r²SCAN gives Y2Cu2O5 (yttrium copper oxide) (space group C2/m) an isochoric heat capacity (50 K) of 29.7 J/(mol K), an isochoric heat capacity (100 K) of 81.9 J/(mol K), an isochoric heat capacity (200 K) of 150.3 J/(mol K), an isochoric heat capacity (298 K) of 181.8 J/(mol K), an isochoric heat capacity (600 K) of 212.4 J/(mol K) and an isochoric heat capacity (1000 K) of 219.6 J/(mol K). As measured, Y2Cu2O5 (Pna21) has a heat capacity of 184.3 J/(mol K) (powder, 298.15 K, adiabatic calorimetry).
r²SCAN gives BaAu6Ga2Ge2 (barium gold gallium germanide) (space group P-1) an energy above hull of 124 meV/atom, a cohesive energy of 3.52 eV/atom, a states at Fermi level of 0.33 per eV per atom, an unenhanced Sommerfeld coefficient of 8.6 mJ/(mol K²), a density of 10.25 g/cm³ and a formation energy with spin-orbit coupling of -0.255 eV/atom.